Computed values

| Compound | Symmetry | System | Theory | Remark | Result | measured |
|---|---|---|---|---|---|---|
| tetragonal tungsten silicide | - | neutral Si on the W site (Si_W), 27-atom cell, Si-rich | MACE-MPA-0 (machine-learned potential) | - | E_form 3.08 eV | - |
| InGa2AlP4 | P-4m2 | - | PET-OMAD-S (machine-learned potential) | - | Voigt–Reuss–Hill shear modulus 38.15 GPa; Young's modulus (Voigt–Reuss–Hill average) 97.91 GPa; elastic constant C11 134.5 GPa; elastic constant C12 32.27 GPa; elastic constant C13 58.26 GPa; elastic constant C33 110.7 GPa | - |
| VMnSr₂O₆ | Fm3̄m | - | DFT (r2SCAN) | - | site magnetic moment (max.) 2.22 Bohr magnetons; magnetic polarization J 0.21 T; magnitude of the spin polarization at the Fermi level 97 %; energetic preference for ferromagnetism over the lowest-lying alternative ordering 57 meV per magnetic atom | - |
| CsICl₄ | I4/mcm | - | r2SCAN+rVV10 | - | total magnetic moment per atom 0.00 μB per atom | - |
| ordered Hf₀.₇₅Zr₀.₂₅N | P6̄m2 | - | PET-OMAD-S (machine-learned potential) | - | lowest optical-branch frequency at the BZ center (negative for an imaginary mode) 90.19 cm⁻¹ | - |
| AlB2-type hafnium diboride | - | - | DFT-PBEsol | - | bulk elastic modulus 266 GPa | bulk modulus = 222 GPa |
| calcium carbodiimide | R3̄m | at 20 GPa | DFT-PBEsol | without LO-TO splitting | top zone-centre optical mode 2197 cm⁻¹ | CaCN2 (R-3m) at ambient pressure: highest zone-centre phonon = 2031 cm⁻¹ (powder, IR absorption) |
| PtZn | P6̄m2 | on the lattice of LiPt | DFT (r2SCAN) | doubtful | λ 0.300 | - |
| MoWB | Cmcm | (150)-oriented surface | DFT (r2SCAN) | - | E_vac − EF 4.82 eV | - |
| Cu | Fm-3m | -0.75% biaxial strain in the (001) plane | DFT (r2SCAN) | - | density of states within about 0.2 eV of the Fermi energy 0.284 states/eV per atom; Fermi-surface average of vF 11.42 10⁵ m/s; direction-averaged Drude plasma frequency 9.319 eV; free-carrier plasma energy in the ab plane 9.317 eV; c-axis Drude plasma frequency 9.322 eV; direction-averaged ρλ 6.525 10⁻¹⁶ Ω m² | unstrained Cu (Fm-3m): plasma energy = 8.8 eV (Drude fit to optical data), plasma energy = 8.9 eV, plasma energy = 9.3 eV (bulk, Drude parameter) |
| Al₃Mn₂Si | C2 | - | DFT-PBE | - | total magnetic moment per atom 0.17 μB per atom | - |
| ZnPt₂Co₂ | I4/mmm | - | DFT (r2SCAN) | - | volumetric mass density 14.43 g cm⁻³; ΔE vs. competing phases 64 meV per atom; atomization energy per atom 4.72 eV per atom; density of states at the Fermi level 0.65 per eV per atom | - |
| spinel Cr₄FeCuS₈ | - | double counting: fixed, kelvin: 600 | PBEsol+DMFT at 600 K with a fixed double counting | - | spectral weight on magnetic ions normalised to the total at the poorer edge of the DMFT energy gap, assigned 0 if there is no gap or a broad band sets it 0.0 % | - |
| NaCa(BF4)3 | P312 | - | r2SCAN, of the electrons alone, at long wavelengths | - | birefringence 0.020; refractive index (RI) 1.252 | - |
| Cr2TeSeBr | Pnma | - | DFT (r2SCAN) | the magnetic order is undecided | site magnetic moment (max.) 3.50 Bohr magnetons; magnetic polarization J 0.67 T; energetic preference for ferromagnetism over the lowest-lying alternative ordering 3 meV per magnetic atom | - |
| aluminium nitride | - | +2% biaxial strain in the (0001) plane | DFT-PBEsol | - | elastic constant C13 100.9 GPa; elastic constant C33 298.4 GPa; elastic constant C44 117.7 GPa; total energy per atom referenced to zero strain 11.15 meV per atom; mean in-plane stress (negative in compression) 8.325 GPa; ν_VRH 0.234 | unstrained AlN (P63mc): C13 = 99 GPa, C44 = 125 GPa, Poisson's ratio = 0.25 (ceramic, 298 K); unstrained AlN (wurtzite, P63mc): C33 = 395 GPa |
| SnRh₄Mn₂Sb | R3̄m | - | DFT (r2SCAN) | - | vF (rms) 6.05 10⁵ m/s; majority-spin plasma frequency squared minus minority-spin plasma frequency squared 17.1 eV² | - |
| ordered PtS₀.₇₅SeTe₀.₂₅ | P3m1 | - | PBE+D3(BJ) | - | heat of formation 0.03 eV per atom | - |
| SnInSc₆C₂ | Fm3̄m | - | DFT-PBEsol | - | atomic volume 18.1 Å^3/atom | - |
| Li2CaMg3 | P6/mmm | - | DFT (r2SCAN) | - | total magnetic moment per atom 0.00 μB per atom | - |
| rock-salt gallium mononitride | Fm3̄m | +0.8% uniaxial strain along [111] | DFT (LDA) | - | total energy per atom referenced to zero strain 0.952 meV per atom; σ (uniaxial, tension positive) 4.176 GPa | - |
| Sn₂CdAg₅ | Pmm2 | - | PET-MAD-S 1.6 (machine-learned potential) | - | Voigt–Reuss–Hill shear modulus 19.23 GPa; Young's modulus (Voigt–Reuss–Hill average) 53.12 GPa | - |
| zircon-type LuPO4 | I41/amd | - | rev-vdW-DF2 | - | calculated direct gap Eg,dir 5.995 eV | band gap = 8.3 eV |
| ScAu2Al | Fm-3m | (111) surface | DFT (r2SCAN) | - | specific surface energy 1.24 J m⁻² | - |
| ZnSrSi | P6₃/mmc | - | DFT-PBEsol | - | phonon-limited resistivity along the most conductive direction at 300 K 42.72 μΩ-cm; maximum-to-minimum directional resistivity ratio 3.99; ρph(77 K) from Ziman's resistivity formula 8.32 μΩ-cm; phonon-limited TCR at 300 K 0.37 % per K; Drude transport lifetime τtr at T = 300 K 18.0 fs; plasma frequency (PBEsol) 2.19 eV | - |
| ordered Zr₀.₅Ti₀.₅Ge | R3̄m | - | DFT-PBEsol | - | density of states within about 0.2 eV of the Fermi energy 0.267 states/eV per atom; Fermi-surface average of vF 4.008 10⁵ m/s; direction-averaged Drude plasma frequency 2.278 eV; free-carrier plasma energy in the ab plane 2.090 eV; c-axis Drude plasma frequency 2.614 eV; direction-averaged ρλ 38.99 10⁻¹⁶ Ω m² | - |
| ordered In₀.₅Ga₀.₅Te | - | atomically thin sheet, two layers, parallel, Te over a hollow | PBEsol+D4 | - | bilayer E_bind per unit area 0.358 J m⁻² | - |
| AlZnSc₆N₂ | Fm3̄m | - | DFT (r2SCAN) | - | G 93.8 GPa; modulus of elasticity 221 GPa | - |
| Pt₂CaSi₂ | I4/mmm | wavelength: 633, thickness: 10 | PBEsol, for the best-conducting or the mean polarisation | - | energy of the lowest-lying plasmon mode for the most conducting or the mean polarization 18.06 eV | - |
| CuK₃C₄ | P4₂/mcm | - | DFT (r2SCAN) | - | heat of formation 0.23 eV per atom | - |
| Co₂TaB₄ | P4₂/mmc | - | DFT (r2SCAN) | - | volumetric mass density 9.73 g cm⁻³; atomization energy per atom 6.50 eV per atom; density of states at the Fermi level 0.25 per eV per atom | - |
| AlB2-type zirconium boride | - | - | DFT-PBEsol | - | density of states within about 0.2 eV of the Fermi energy 0.098 states/eV per atom; direction-averaged Drude plasma frequency 4.413 eV; free-carrier plasma energy in the ab plane 4.510 eV; c-axis Drude plasma frequency 4.213 eV; direction-averaged ρλ 23.25 10⁻¹⁶ Ω m²; product of resistivity and electron mean free path in the ab plane 22.13 10⁻¹⁶ Ω m² | - |